Simulation summary

formula  method  Grüneisen γ (300 K, HSE06)  thermal pressure coefficient γV at 300 K calculated with HSE06 [MPa/K]  Reuss bound on the bulk modulus at 300 K calculated with the HSE06 hybrid functional [GPa]  HSE06 isobaric heat capacity at 300 K [J/(mol K)]  HSE06 volume at 300 K including vibrational effects [A^3/atom]  observed
α-PbO2-type MgF2  first-order quasi-harmonic phonons in HSE06 (with r²SCAN's k-mesh correction)  1.10  3.39  92.2  61.8  11.02  bulk modulus = 69 GPa (α-PbO2 type); MgF2 (P42/mnm): Grüneisen parameter = 1.02 (298 K), heat capacity = 61.6 J/(mol K) (298 K), volume = 10.88 Å³/atom (diffraction)